First-principles data

* ordered AgIn0.5Ga0.5O2 (P-3m1): r²SCAN average electron effective mass 0.33 m_e
* NiAs-type ZrTe (P63/mmc): r²SCAN average volume per atom 24.1 Å^3/atom; vs expt.: volume 22.49 Å³/atom (diffraction)
* Bi4 O4 Se3 (Amm2), P substitutional on Se: r2SCAN, against HSE06's band edges donor CTL below the CB minimum 0.81 eV, acceptor ionisation energy (EA − EV) 0.42 eV, depth of the deepest CTL from the closest band edge 0.42 eV
* Ag1 C1 O2 (P21/c): r²SCAN electron mass parallel to the b-axis 2.5 m_e, me* at 13° from the (100) plane normal 4.0 m_e, effective electron mass at 13° to the c direction 5.8 m_e
* In1 O8 V3 (P1): r2SCAN+U depth of the other spin channel's band edge below the valence band maximum 1.59 eV, absolute difference between majority- and minority-spin CBM energies 0.21 eV
* I-4m2 KGa3(112) on P4mm BaTiO3(100): r2SCAN+rVV10 with HSE06 band edges VBO (KGa3 − BaTiO3) 3.19 eV, CBO (KGa3 − BaTiO3) 0.43 eV
* K1 N2 Pu1 (R-3m): r²SCAN magnitude of the Pu spin magnetic moment with spin-orbit coupling 2.98 μB, magnitude of the N spin magnetic moment with spin-orbit coupling 0.30 μB, total ms (with SOC) 2.85 μB per formula unit
* ordered WTe0.5SeS0.5 (P3m1): r2SCAN+rVV10 mean atoms-in-molecules (AIM) basin volume for W 14.5 Å3, mean atoms-in-molecules (AIM) basin volume for Te 27.2 Å3, mean atoms-in-molecules (AIM) basin volume for Se 24.1 Å3, mean atoms-in-molecules (AIM) basin volume for S 22.3 Å3
* purple plague (AuAl2), -1% uniaxial strain along [110]: TM mean density of states in a window of roughly ±0.2 eV centred on EF 0.303 states/eV per atom, ⟨vF⟩ 10.82 10⁵ m/s, total energy per atom referenced to zero strain 0.391 meV per atom, uniaxial stress (tension positive) -0.788 GPa
* Au5 Cu3 (Cmmm), Cd substitutional on Au (site 1 of 3), 1 in 20: r²SCAN substitutional energy -0.31 eV
* ordered Rb0.5Na1.5Ga2Se3 (C2/m): r2SCAN+rVV10 me* at 5° from the (100) plane normal 0.20 m_e, electron mass parallel to the b-axis 0.21 m_e, effective electron mass at 5° to the c direction 0.37 m_e
* Cr1 Ga1 Te3 (Pnma): r2SCAN+rVV10 T_MFA 228 K, Weiss constant θ 228 K, spin wave (SW) bandwidth WSW 70 meV, spin-wave stiffness 29 meV Å², micromagnetic exchange constant 0.24 pJ/m
* Ag1 Sc1 Se2 (P-3m1), N substitutional on Se, in the growth that favours it most: r2SCAN with HSE06 band edges formation energy at the VBM for charge state 0 2.54 eV, formation energy at the VBM for charge state -1 2.55 eV
* Ge2 Ni2 Pd1 V1 (P4mm), at 10 GPa: GGA-PBEsol wavenumber of the lowest-lying optical phonon at the Brillouin zone centre (negative if imaginary) 106.5 1/cm
* Al2 Ba1 P2 (P21/c): r²SCAN formation energy from the elements -0.91 eV per atom
* Mo1 Re1 S2 Te2 (Imm2), -0.8% biaxial strain in the (001) plane: r²SCAN lattice parameter a 6.969 Å, unit-cell parameter b 7.291 Å, unit cell dimension c 10.40 Å, volumetric mass density 7.562 g/cm³, mean nearest-neighbour distance 2.491 Å, minimum first-shell distance around Te 2.790 Å